K3AcNp2Se6 [C2/m, no. 12] by r²SCAN+rVV10 => atomic volume 32 Å³/atom
Pb2Zn2SSe3 [R3m, no. 160] by r2SCAN => atomic volume 29 Å³/atom
NH4CdPO4·H2O [Pnma, no. 62] by r²SCAN+rVV10 => atomic volume 9 Å³/atom
K3SnTe3 [P21/c] by r²SCAN+rVV10 => atomic volume 40 Å³/atom; vs lab value: volume = 40.08 Å³/atom (diffraction)
Hf3Te5 [C2/m, no. 12] by r²SCAN+rVV10 => atomic volume 34 Å³/atom
Ni4Pd4Cu [I4/mmm, no. 139] by PBEsol => atomic volume 12 Å³/atom
Ti3GaB4 [Pmmm] by r2SCAN => atomic volume 10 Å³/atom
GaAl3N4 [P-43m] by r2SCAN => atomic volume 11 Å³/atom